DFT results

* Tl2CdZnF6 [P4/mmm], at 6 GPa: MS2 calculated bandgap 3.53 eV
* C₃N₆Sm₂ [No. 12], free holes: DFT-HSE06 (PF/τ)_max (300 K) 9.9 ×10¹⁰ W/(m K² s), (PF/τ)_max (600 K) 20 ×10¹⁰ W/(m K² s), (PF/τ)_max (900 K) 26 ×10¹⁰ W/(m K² s)
* (112̄0)-oriented C₃MoNTi₃ surface [No. 160], 4.5 Å thick film: DFT-r2SCAN work function Φ 3.95 eV
* Hf₃O₈Zr [No. 121]: DFT-r2SCAN heat capacity per unit mass at constant volume and 298 K 0.300 J g⁻¹ K⁻¹
* Be₂Se₃Zn [No. 9], Zn vacancy: r2SCAN with HSE06 band edges no. of unpaired e⁻ (charge -1) 1, no. of unpaired e⁻ (charge -2) 0.00
* Cr₂IrSe₅ [No. 15]: r2SCAN+rVV10 volume per atom 19.4 A^3/atom
* AuHf₄Pd₁₅ [No. 123]: DFT-r2SCAN volume per atom 15.8 A^3/atom
* Al₃As₅B₂ [No. 44]: PET-MAD-S 1.6+D3(BJ) (machine-learned potential) volume per atom 18.7 A^3/atom
* Ir₃Nd₅ [No. 130]: DFT-r2SCAN minimum Nd–Ir interatomic distance 2.93 Å
* B₄Ir₄La [No. 86]: r2SCAN + spin-orbit coupling (remark: The undoped crystal's own electrons and holes change the coefficient by 10 μV/K or more up to 10²¹ per cm³ at 300 K, up to 10²¹ at 600 K and up to 10²¹ at 900 K, and the second set's often at heavier doping and lower temperature too. Those values, of which some even have their sign reversed, hang on the overlap, and on giving electrons and holes the same relaxation time. r2SCAN can close a real gap. HSE06 gives these bands no gap) σaa/τ at zero doping and T = 300 K 38 ×10¹⁸ per Ω m s, σaa/τ at zero doping and T = 600 K 39 ×10¹⁸ per Ω m s, σaa/τ at zero doping and T = 900 K 41 ×10¹⁸ per Ω m s, intrinsic c-axis conductivity per unit relaxation time (σc/τ) at T = 300 K 200 ×10¹⁸ per Ω m s, intrinsic c-axis conductivity per unit relaxation time (σc/τ) at T = 600 K 200 ×10¹⁸ per Ω m s, intrinsic c-axis conductivity per unit relaxation time (σc/τ) at T = 900 K 190 ×10¹⁸ per Ω m s
* AgKS₂SeZr [No. 11]: DFT-r2SCAN √⟨u²⟩ per Cartesian component for K at 0 K 0.069 Å, √⟨u²⟩ per Cartesian component for Ag at 0 K 0.048 Å, √⟨u²⟩ per Cartesian component for Zr at 0 K 0.041 Å, √⟨u²⟩ per Cartesian component for Se at 0 K 0.045 Å, √⟨u²⟩ per Cartesian component for S at 0 K 0.051 Å
* R-3m RbNdS2(10-14) on P-4m2 InGaAs2(100) [zincblende (110)]: r2SCAN+rVV10 work of separation W_sep 0.57 J m-2, smallest cross-interface atomic separation 2.65 Å, interface dipole (ID) -1.32 eV
* EuHgSn [No. 186], neutral Eu vacancy, in the europium-rich limit: DFT-r2SCAN E_f 2.23 eV
* K₂Mo₃O₁₂Th [No. 15]: DFT-HSE06 calculated direct band gap 5.06 eV
* Ag₂Sb₃Sr₃ [No. 63]: r2SCAN+rVV10 average Bader charge of Sr 1.39 e, average Bader charge of Ag -0.40 e, average Bader charge of Sb -1.12 e
* BaGeP [No. 11]: r2SCAN+rVV10 11 component of the elastic stiffness tensor in Voigt notation 62.5 GPa, 12 component of the elastic stiffness tensor in Voigt notation 44.3 GPa, 13 component of the elastic stiffness tensor in Voigt notation 6.7 GPa, 22 component of the elastic stiffness tensor in Voigt notation 48.0 GPa, 23 component of the elastic stiffness tensor in Voigt notation 15.5 GPa, 33 component of the elastic stiffness tensor in Voigt notation 94.0 GPa
* AsCrO₆Sr [No. 149]: r2SCAN+U Vzz at the Sr nucleus -3.87 ×10²¹ V/m², η of the EFG at Sr 0.00, modulus of the strontium nuclear quadrupole coupling e²Qq/h 28.5 MHz, highest Sr NQR frequency 4.75 MHz, Vzz at the Cr nucleus -10.3 ×10²¹ V/m², η of the EFG at Cr 0.00
* a-Ge₃₃Te₄₉S₁₈: r2SCAN+rVV10 (remark: a learned potential made the glass; its conductivities tend to be high) Cahill-Pohl minimum thermal conductivity at 300 K 0.27 W/mK, Cahill-Pohl lower limit to the thermal conductivity at high T 0.28 W/mK, speed of sound (longitudinal) 2.39 km s⁻¹, shear wave velocity 1.31 km s⁻¹
* Ir₃Mo₃Rh₂ [No. 71]: DFT-r2SCAN 11 component of the elastic stiffness tensor in Voigt notation 511 GPa, 12 component of the elastic stiffness tensor in Voigt notation 245 GPa, 13 component of the elastic stiffness tensor in Voigt notation 231 GPa, 22 component of the elastic stiffness tensor in Voigt notation 455 GPa, 23 component of the elastic stiffness tensor in Voigt notation 238 GPa, 33 component of the elastic stiffness tensor in Voigt notation 481 GPa
* Ag₄Au₃Mg₂ [No. 12]: DFT-r2SCAN (remark: metallic, and in good metals electrons carry most of the heat) ratio of bulk to shear moduli (K/G) 3.20, speed of sound (longitudinal) 3.63 km s⁻¹, shear-wave speed cs 1.71 km s⁻¹, average sound speed v_avg 1.92 km s⁻¹, θ_Debye 221 K, lower limit of lattice thermal conductivity 0.58 W/mK
* hydroxylborite (BH₃Mg₃O₆): DFT-r2SCAN modulus of the hydrogen nuclear quadrupole coupling e²Qq/h 0.315 MHz, highest H NQR frequency 0.236 MHz, Vzz at the B nucleus 2.83 ×10²¹ V/m², η of the EFG at B 0.00, modulus of the boron nuclear quadrupole coupling e²Qq/h 2.78 MHz, highest B NQR frequency 1.39 MHz
* H₂IRbSe [No. 51], S atom occupying an I lattice site, site fraction 1/8: DFT (LDA) net spin magnetisation per cell 1 μB, maximum spin magnetic moment on a single atom 0.323 μB
* delafossite silver indium oxide [No. 166], -2.4% strain applied along the [11̄00] axis: DFT-HSE06 (remark: without LO-TO splitting) top zone-centre optical mode 621 cm-1; vs observed: unstrained AgInO2 (3-layer polytype, R-3m): highest zone-centre phonon = 614 cm⁻¹ (powder, Raman)
* NiIrGa2 [P4/mmm]: DFT-r2SCAN volume per atom 13.1 A^3/atom
* Cs3BSe3 [R-3c]: DFT-HSE06 calculated direct band gap 2.92 eV, bandgap calculated with spin–orbit coupling (SOC) 2.89 eV
* NiSiSe3 [C2/m], at 300 K: r2SCAN+rVV10 size of cubic forces relative to harmonic forces in per cent for classical thermal motion 17, % of heat-carrying phonon scattering from 4ph processes 12, 100 × κC/(κP + κC) 1
* Y5Al3C4 [P4/mbm]: DFT-r2SCAN Tc (μ* = 0.10) 1.9 K, Tc (μ* = 0.16) 0.37 K
* Cl₆KScSr [No. 163]: r2SCAN+rVV10 hole effective mass in the ab plane 17 m_e, m*h,∥c 2.5 m_e
* Ir₂W [No. 63]: DFT-r2SCAN calculated bandgap 0.00 eV
* (110)-oriented CoGaRuTa surface [No. 216], 4.3 Å thick film: HISS calculated bandgap 0.00 eV
* HgMgS₂ [No. 156]: DFT-r2SCAN energy difference ΔE (non-polar reference minus polar structure) 97.7 meV/atom
* CdSTe₄Zn₄ [No. 44], H in an interstitial position: DFT-HSE06 trap level Et − Ev (1-/1+) 1.22 eV, trap depth Ec − Et (1-/1+) 0.79 eV